DFT results

tin monosulfide in #62 | hybrid DFT (HSE06) | calculated band gap 0.48 eV [experiment: band gap 1.01 eV (powder, diffuse reflectance spectroscopy)]
NaTl2ScF6 in Fm-3m | DD-r2SCANH with spin-orbit coupling | calculated band gap 7.08 eV
Li3Ni4MnO8 in R-3m | DFT (r2SCAN) | crystal density 5.38 g/cm^3 | ΔE vs. competing phases 72 meV per atom | cohesive energy 4.68 eV/atom | density of states at the Fermi level 0.28 per eV per atom
LaBi2O4Cl in #123 | DFT-PBEsol | calculated min. direct gap 1.487 eV [experiment: LaBi2O4Cl (P21/c): band gap 2.79 eV (powder, optical absorption edge)]
Sr2Co(BO3)2 in #12 | r2SCAN+U | max. atomic moment 2.63 μ_B | magnetisation μ0M 0.00 T | min(E_non-FM) − EFM -6 meV per magnetic atom
chalcopyrite silver gallium telluride | HSE06@PBE | calculated min. direct gap 1.112 eV [experiment: band gap 1.32 eV (chalcopyrite, direct)]
Sc2YN3 in #139 | DFT-PBEsol | bulk modulus B 191 GPa
MgHgSe2 in R3m, +2% biaxial strain in the (10-10) plane, other dimensions held | DFT-PBEsol | ΔE vs. the undeformed cell 7.252 meV per atom | average in-plane stress (tensile positive) 1.979 GPa
niobium carbide in #194 | DFT (r2SCAN) | crystal density 7.75 g/cm^3 | ΔE vs. competing phases 22 meV per atom | cohesive energy 7.64 eV/atom | density of states at the Fermi level 0.37 per eV per atom [experiment: NbC (Fm-3m): density 7.78 g/cm³ (theoretical density); NbC (NaCl type, Fm-3m): cohesive energy 8.25 eV per atom]
ZrMoN2 in #187, neutral N-site vacancy (VN), 36-atom cell | DFT-PBE (remark: doubtful: the average over energy may be far from the value at the Fermi level itself, and can even change the other way) | electronic density of states near the Fermi level (within about 0.4 eV) 0.316 states/eV per atom
ZrTaNb2N4 in P-6m2 | DFT (r2SCAN) | softest optical mode frequency at q = 0 (negative if unstable) 98.59 1/cm
K2GdCuMo2O10 in #2 | hybrid DFT (HSE06) | cell volume per atom 15.6 Å3/atom